| crystal | space group | case | functional | remark | result | experimental value |
|---|---|---|---|---|---|---|
| Ti<sub>6</sub>CoNi<sub>2</sub>Pd<sub>3</sub> | #65 | - | HSE12 | - | electronic DOS in a window of about ±0.4 eV centered on the Fermi energy 0.716 states/eV per atom | - |
| P-4m2 InGaSb2(001) [zincblende (100)] on I4/mmm Sr2ZnN2(001) | - | - | r2SCAN+rVV10 | - | shortest nearest-neighbor distance across the interface 1.89 angstrom | - |
| SrZrF<sub>6</sub> | #67 | - | r2SCAN shifted to the HSE06 gap | - | optical absorption edge at 1 μm⁻¹ (direct transitions only) 8.89 eV; calculated E<sub>onset</sub> − E<sub>g</sub> 0.17 eV; optical absorption edge at 10 μm⁻¹ (direct transitions only) 9.07 eV; α<sub>dir</sub>(589 nm) 0.00 per μm; theoretical maximum power conversion efficiency of a 0.5 μm thick solar cell from direct absorption 0.0 % | - |
| amorphous Ti<sub>0.66</sub>La<sub>0.34</sub>O<sub>1.83</sub> | - | - | r²SCAN | a learned potential made the glass | ε(0) 26.706 | - |
| La5AsSe4 | I4/mmm | - | r2SCAN+rVV10 | - | ρ 6.36 g/cm³; formation energy ΔE<sub>cp</sub> relative to the most competing phases 6 meV atom⁻¹; crystal binding energy relative to isolated atoms 5.71 eV atom⁻¹; DOS at E<sub>F</sub> 0.53 per eV per atom | - |
| AgSeF<sub>5</sub> | #9 | holes in the valence band | HSE06 + SOC | The holes are so heavy that they may hop rather than move in bands, which the calculation assumes | maximum power factor per unit relaxation time (PF/τ) at 300 K 7.5 ×10¹⁰ W/(m K² s) | - |
| C<sub>32</sub>H<sub>30</sub>N<sub>6</sub>O<sub>6</sub>V<sub>2</sub> | #2 | - | r2SCAN+rVV10 | - | enthalpy of formation -0.3 eV atom⁻¹ | - |
| I-42d MgSiAs<sub>2</sub>(101)/I-42d AgGaS<sub>2</sub>(101), lattice match 3 | - | - | r2SCAN+rVV10 with dielectric-dependent hybrid r2SCAN band edges | this method missed its lab check | VBO (MgSiAs<sub>2</sub> relative to AgGaS<sub>2</sub>) 0.42 eV; CBO (MgSiAs<sub>2</sub> relative to AgGaS<sub>2</sub>) -0.25 eV | - |
| rock-salt SrTe | #225 | - | RPA@r2SCAN | - | enthalpy of formation -2.0 eV atom⁻¹ | - |
| amorphous Si26Ge24Te26Se24 | - | - | r2SCAN+rVV10 | a learned potential made the glass; this method failed its lab check; its conductivities tend to be low | κ at 300 K in the Allen-Feldman model 0.153 W/(m·K); heat diffusivity at 300 K 0.120 mm²/s | - |
| HfNi<sub>6</sub>Sb | #123 | - | r2SCAN+rVV10+SOC | - | electronic DOS in a window of about ±0.4 eV centered on the Fermi energy 0.531 states/eV per atom | - |
| Ca2Bi | I4/mmm | electrons | HSE06 + SOC | - | thermopower at 900 K for a doping level of 1e+18 cm⁻³ -196 μV/K; thermopower at 900 K for a doping level of 1e+19 cm⁻³ -226 μV/K; thermopower at 900 K for a doping level of 1e+20 cm⁻³ -223 μV/K; thermopower at 900 K for a doping level of 1e+21 cm⁻³ -85 μV/K | - |
| MgIrCuGa | #216 | - | HSE12s | - | electronic DOS in a window of about ±0.2 eV centered on the Fermi energy 0.303 states/eV per atom; average v<sub>F</sub> 9.769 10⁵ m/s; Voigt–Reuss–Hill shear modulus 40.34 GPa; Hill-averaged Young's modulus 110.6 GPa; elastic constant C<sub>11</sub> 158.8 GPa; elastic constant C<sub>12</sub> 135.2 GPa | - |
| LaCdAsO | P4/nmm | - | HSE06 | - | ρ 6.837 g/cm³; nearest-neighbor distance averaged over all atoms 2.580 angstrom; cell length a 4.227 angstrom; unit cell dimension c 9.303 angstrom; ⟨d<sub>NN</sub>⟩ (Cd site, 8-fold coordination) 2.873 angstrom | c = 9.23 Å |
| Ag<sub>2</sub>ZnGeSeTe<sub>3</sub> | #8 | - | PBEsol | - | softest optical mode frequency at q = 0 (negative if unstable) 32.06 cm^-1 | - |
| CdAs<sub>2</sub>PbO<sub>6</sub> | #146 | - | r2SCAN+rVV10 | - | V/N 16 Å^3/atom | - |
| TiCl3 | C2/c | - | r2SCAN+U+rVV10 | - | elastic constant C<sub>11</sub> 51.0 GPa; elastic constant C<sub>12</sub> 16.7 GPa; elastic constant C<sub>13</sub> 4.4 GPa; elastic constant C<sub>22</sub> 46.5 GPa; elastic constant C<sub>23</sub> 5.9 GPa; elastic constant C<sub>33</sub> 25.6 GPa | - |
| Ra2Pt3O8 | C2/m | - | r²SCAN | - | distance to the convex hull 54 meV atom⁻¹; crystal binding energy relative to isolated atoms 4.66 eV atom⁻¹; ρ 9.32 g/cm³; ΔE<sub>f</sub> with SOC -1.401 eV atom⁻¹ | - |
| SrRhSi<sub>2</sub> | #11 | - | r²SCAN | - | bulk modulus B 102 GPa | - |
| Zr<sub>2</sub>Ru<sub>5</sub>B<sub>2</sub>P | #127 | - | r²SCAN | - | number of 4d electrons per zirconium atom in filled states 2.9; normalized first moment of the occupied Zr 4d projected density of states about E<sub>F</sub> -3.00 eV; number of 4d electrons per ruthenium atom in filled states 7.3; normalized first moment of the occupied Ru 4d projected density of states about E<sub>F</sub> -2.95 eV; number of 2p electrons per boron atom in filled states 2.4; normalized first moment of the occupied B 2p projected density of states about E<sub>F</sub> -4.30 eV | - |
| Pd<sub>2</sub>SnP | #62 | - | PBEsol | - | enthalpy of formation -0.5 eV atom⁻¹ | - |
| Ag<sub>3</sub>IrF<sub>7</sub> | #8 | - | r²SCAN | - | V/N 14 Å^3/atom | - |
| Hf<sub>3</sub>SnSe<sub>7</sub>Te | #156 | - | SG4 | doubtful: the average over energy may be far from the value at the Fermi level itself, and can even change the other way | electronic DOS in a window of about ±0.4 eV centered on the Fermi energy 0.187 states/eV per atom | - |
| Sc<sub>4</sub>SiSe<sub>2</sub>S | #10 | - | HSE06 | - | calculated E<sub>g</sub> 0.0 eV | - |
| Ir<sub>7</sub>Cu | #225 | - | PBEsol | - | softest optical mode frequency at q = 0 (negative if unstable) 74.60 cm^-1; λ<sub>e</sub>-ph 0.621; electron mean free path λ (300 K) 3.998 nm | - |
| PuH<sub>2</sub>Br<sub>6</sub> | #15 | - | r2SCAN+rVV10 | - | band center ε_4p − E<sub>VBM</sub> of occupied Br states -1.41 eV | - |
| ordered Hf<sub>0.5</sub>Ti<sub>0.5</sub>RuN | #6 | - | SevenNet-l3i5 (machine-learned potential) | - | bulk modulus B 234 GPa | - |
| amorphous lanthanum aluminum hafnium yttrium oxynitride (La<sub>0.63</sub>Al<sub>0.19</sub>Hf<sub>0.09</sub>Y<sub>0.09</sub>O<sub>0.906</sub>N<sub>0.426</sub>) | - | - | r2SCAN+rVV10 | a learned potential made the glass; this method failed its lab check; its conductivities tend to be low | κ at 300 K in the Allen-Feldman model 0.703 W/(m·K); heat diffusivity at 300 K 0.341 mm²/s | - |
| ordered Ba<sub>0.125</sub>Sr<sub>0.875</sub>MoO<sub>3</sub> | #3 | - | r2SCAN+U | - | pressure coefficient of the band gap dE_g/dP -8.0 meV/GPa; calculated dE_g/d ln V 1.40 eV; log-log slope of magnetic moment versus volume 0.46; bulk modulus 174 GPa | - |
| Li2VF5 | C2/c | - | r2SCAN+U shifted to the HSE06 gap | - | refractive index n for 589 nm light polarised at 9° to the c axis 1.46; index of refraction at 589 nm approximately perpendicular to the bc-plane 1.51; refractive index along the b axis at 589 nm 1.51 | - |
| Sc6InAl | P4/mmm | - | r²SCAN | - | magnitude of the Al quadrupole coupling constant 0.765 MHz; highest ν<sub>NQR</sub>(Al) 0.229 MHz | - |
| Ta4FeRu3 | I4/mmm | - | r²SCAN | - | interband imaginary permittivity ε″ at 0.5 eV 73; interband imaginary permittivity ε″ at 0.75 eV 41; interband imaginary permittivity ε″ at 1 eV 33; interband imaginary permittivity ε″ at 1.25 eV 31; interband imaginary permittivity ε″ at 1.5 eV 24; interband imaginary permittivity ε″ at 2 eV 22 | - |